Laboratory data

Experiments find that NaMnSi2O6 (C2/c, Z = 4, diffraction) has a volume of the conventional unit cell of 423.8 Å³.

Experiments find that C7H11N3O3 (P-1, 48 atoms per cell, 120 K, diffraction) has a volume of the conventional unit cell of 439.5 Å³.